chalcopyrite-type zinc germanium phosphide by rVV10 -> bulk modulus K 73 GPa [experimental value: bulk modulus 79 GPa (energy-dispersive x-ray diffraction in a diamond anvil cell)]
CaRuAl4As2 (R-3m) by r²SCAN -> bulk modulus K 82 GPa
Gd2Si2O7 (C2/m) by HSE06 -> bulk modulus K 142 GPa
NiIrSbO6 (P42nm) by r2SCAN+U -> bulk modulus K 215 GPa
sodium carbide (I41/acd) by r²SCAN -> bulk modulus K 32 GPa
LaCuFeO4(O2) (P1) by r2SCAN+U -> bulk modulus K 71 GPa
Ta3W (Cm) by r²SCAN -> bulk modulus K 226 GPa
Ca2Mg(CO3)3 (P31c) by r²SCAN -> bulk modulus K 92 GPa